* F6 Ni1 Pt1 in R-3, -1.5% biaxial strain parallel to (10-10): SevenNet-0 (machine-learned potential) volume 13 Å³/atom; vs experimental value: unstrained F6 Ni1 Pt1 (R-3): volume = 12.00 Å³/atom (diffraction)
* AgHf4N3 in R-3m: DFT (r2SCAN) volume 14 Å³/atom
* SrRhZnIn in R3m: r2SCAN+D3(BJ) volume 24 Å³/atom
* Ag1 Au1 Ga2 Te4 in I-4: r2SCAN+rVV10 volume 30 Å³/atom
* Hf2 Ir3 Sc1 in P4/mmm: hybrid DFT (HSE06) volume 17 Å³/atom
* Ge1 Sc2 Te4 in Fd-3m: SevenNet-0 (machine-learned potential) volume 33 Å³/atom
* In2 Ni1 Sr6 in P2_1/c: DFT (r2SCAN) volume 39 Å³/atom
* N5 Nb4 V1 in Amm2: DFT-PBEsol volume 10 Å³/atom
* Co1 Ni3 Pt2 in P3m1: DFT (r2SCAN) volume 13 Å³/atom
* C2 Ti1 V1 in R-3m: DFT-PBEsol volume 9 Å³/atom
* Ca3 Se2 Te1 in P-3m1, at 3 GPa: SCAN volume 27 Å³/atom
* Ba3 Ga1 Sb3 in Pnma: r2SCAN+rVV10 volume 38 Å³/atom
* Mn3 Ni1 in P6_3/mmc: PET-OMat-S (machine-learned potential) volume 11 Å³/atom
* zinc-blende SiGe, +1.2% strain applied along the [001] axis: MS2 volume 22 Å³/atom
* CsCl-type PdIn, -2% biaxial strain parallel to (111): r2SCAN+rVV10 volume 17 Å³/atom
* Ru1 Tc1 Y1 in Cmcm: DFT (r2SCAN) volume 18 Å³/atom